Computed values

1. intermetallic ZnPd₃ [No. 139]: PBEsol+DMFT Sommerfeld parameter γ 2.556 mJ/(mol K²)
2. tetragonal rutile vanadium(IV) oxide (VO2): PBEsol+DMFT Sommerfeld parameter γ 21.189 mJ/(mol K²)
3. MoBr4 [C2/m]: PBEsol+DMFT Sommerfeld parameter γ 25.055 mJ/(mol K²)
4. intermetallic NbIrGa₅ [No. 123], at 15 GPa: PBEsol+DMFT Sommerfeld parameter γ 8.043 mJ/(mol K²)
5. infinite-layer SrCuO₂, +0.8% biaxial strain in the (001) plane: PBEsol+DMFT Sommerfeld parameter γ 2.808 mJ/(mol K²)
6. intermetallic CaIrRuSn₂ [No. 119]: PBEsol+DMFT Sommerfeld parameter γ 7.440 mJ/(mol K²)
7. Zr₃Ru₃Si₂Ge [No. 174]: PBEsol+DMFT Sommerfeld parameter γ 10.584 mJ/(mol K²)
8. Rh3NiGa2 [Cmmm]: PBEsol+DMFT Sommerfeld parameter γ 28.962 mJ/(mol K²)
9. intermetallic Co₄Zn [No. 87]: PBEsol+DMFT Sommerfeld parameter γ 69.55 mJ/(mol K²)
10. intermetallic ZrMnIr [No. 74], -0.75% biaxial strain in the (001) plane: PBEsol+DMFT Sommerfeld parameter γ 22.239 mJ/(mol K²)
11. chromium iron zinc nitride (CrFe₂ZnN) [No. 123]: PBEsol+DMFT Sommerfeld parameter γ 56.95 mJ/(mol K²)
12. AgNi2AlTe4 [I-42m]: PBEsol+DMFT Sommerfeld parameter γ 21.976 mJ/(mol K²)
13. intermetallic Pd₃Ni₃Cd₂ [No. 47]: PBEsol+DMFT Sommerfeld parameter γ 129.20 mJ/(mol K²)
14. 1T-NbSe2 [P-3m1], +1.2% uniaxial strain along [1-100]: PBEsol+DMFT Sommerfeld parameter γ 4.959 mJ/(mol K²); vs experimental value: NbSe2 (P63/mmc): Sommerfeld coefficient 19.08 mJ/(mol K²) (from 0.6 to 10 K, by relaxation calorimetry, on a single crystal)
15. intermetallic Pd₂Ni₃In₂ [No. 12]: PBEsol+DMFT Sommerfeld parameter γ 18.627 mJ/(mol K²)
16. intermetallic Ti₄Cu₃Ni₃ [No. 67], 2 + 2 superlattice: PBEsol+DMFT Sommerfeld parameter γ 24.59 mJ/(mol K²)
17. V₄SnC₂Se [No. 187]: PBEsol+DMFT Sommerfeld parameter γ 18.288 mJ/(mol K²)
18. ordered Nb₀.₅Ta₀.₅Al [No. 65]: PBEsol+DMFT Sommerfeld parameter γ 2.102 mJ/(mol K²)
19. nickel copper antimonide (NiCu₂Sb₄) [No. 12]: PBEsol+DMFT (remark: doubtful: the cells may differ in a second way, such as a distortion that only some of them made, so their differences needn't come from the stated change) Sommerfeld parameter γ 8.064 mJ/(mol K²)
20. Zr₄NbC₃N₂ [No. 166]: PBEsol+DMFT Sommerfeld parameter γ 5.78 mJ/(mol K²)
21. palladium nickel telluride (Pd₂NiTe₂) [No. 72], (0 1 0) surface, 5.6 Å film: PBEsol+DMFT Sommerfeld parameter γ 8.695 mJ/(mol K²)
22. ordered W₀.₆Mo₀.₄ [No. 166]: PBEsol+DMFT Sommerfeld parameter γ 1.168 mJ/(mol K²)
23. A15 V3Au [Pm-3n], +2% uniaxial strain along [110]: PBEsol+DMFT Sommerfeld parameter γ 38.176 mJ/(mol K²)
24. intermetallic TiTa₇ [No. 123]: PBEsol+DMFT Sommerfeld parameter γ 31.000 mJ/(mol K²)